Calculated properties

compound & symmetry & case & theory & volume per atom [Å^3/atom] & lab value \\
\hline
LuNi2Si2 & I4/mmm & +2% uniaxial strain along [100] & HSE & 14.5 & - \\
BeRuNb & Pmma & - & r²SCAN & 13.0 & - \\
YCuSnS3 & P21/m, monoclinic & -1.5% biaxial strain parallel to (001) & PET-OMAD-S (machine-learned potential) & 20.3 & - \\
Ga$_{5}$FeSc$_{3}$ & Amm2 & - & r²SCAN & 17.2 & - \\
Zn$_{3}$PdLa & Cmcm & - & r²SCAN & 19.4 & - \\
Ir$_{3}$Mn & P-6m2 & - & GGA-PBEsol & 13.2 & - \\
ZnCdSr$_{2}$O$_{2}$Se$_{2}$ & P3m1 & - & r²SCAN & 21.9 & - \\
Ga$_{2}$In$_{2}$Ti$_{2}$Ca & Imm2 & - & HSE03 & 20.1 & - \\
ThGa2 & P6/mmm & - & r²SCAN & 22.2 & volume 22.17 Å³/atom (diffraction) \\
Al$_{4}$BeNa$_{8}$Si$_{7}$O$_{24}$Cl$_{2}$ & P-4 & - & r²SCAN & 14.8 & - \\
C$_{28}$H$_{18}$Br$_{4}$CuF$_{2}$N$_{2}$O$_{2}$ & C2 & - & r2SCAN+rVV10 & 11.2 & - \\
Sn$_{2}$Ca & P-3m1 & - & LDA & 28.4 & - \\
InHg$_{2}$Ca$_{3}$ & P4/mmm & - & r²SCAN & 27.1 & - \\
Ni$_{3}$Pd$_{3}$Co & Imm2 & - & GGA-PBEsol & 12.4 & - \\
SnCu$_{4}$Ca$_{2}$Sb$_{3}$ & P-4m2 & - & r²SCAN & 21.2 & - \\
CoLuTe & F-43m & - & r²SCAN & 19.5 & - \\
AuGeBi & P3m1 & - & r²SCAN & 23.5 & - \\
Zn$_{4}$Cu$_{4}$Zr & I4/mmm & - & r²SCAN & 13.9 & - \\
Pt$_{2}$PdSi$_{4}$ & R-3m & biaxially strained by -1.6% in the (0001) plane & CHGNet 0.3.0 (machine-learned potential) & 15.6 & - \\
Ni$_{3}$Mo & R-3m & - & MACE-MPA-0 (machine-learned potential) & 12.2 & Ni3Mo (Pmmn): volume 11.90 Å³/atom (diffraction) \\
TiRh & P4/mmm & - & r2SCAN-L & 14.9 & volume 14.60 Å³/atom (diffraction) \\
Be$_{4}$Cd$_{2}$S$_{5}$Se & R3m & - & r²SCAN & 18.2 & - \\
monoclinic NbAlO$_{4}$ & - & +1.5% uniaxial strain parallel to [010] & r2SCAN+D3(BJ) & 11.8 & - \\
UNaCs$_{2}$Br$_{6}$ & Fm-3m & - & r2SCAN+U & 38.6 & - \\
ZnCu$_{3}$Y$_{2}$ & R-3m & - & MACE-MPA-0 (machine-learned potential) & 17.6 & - \\
Be$_{2}$C$_{3}$ & Pnnm & - & PBEsol+D3(BJ) & 7.9 & - \\
Al$_{5}$Ni$_{4}$Ti & P4/mmm & biaxially strained by -1% in the (001) plane & r²SCAN & 12.4 & - \\
PbNaF$_{3}$ & R3c & - & r²SCAN & 15.8 & - \\
Ce2PS & I41/amd & - & r²SCAN & 25.4 & - \\
Tl$_{2}$GeCl$_{4}$F$_{2}$ & C2/m & - & r2SCAN+rVV10 & 22.2 & - \\
Mn2SiO6 & Pbcn & - & r2SCAN+U & 8.6 & - \\
1T-HfSe$_{2}$ & P-3m1 & pressure: 2 GPa & SCAN+rVV10 & 23.7 & - \\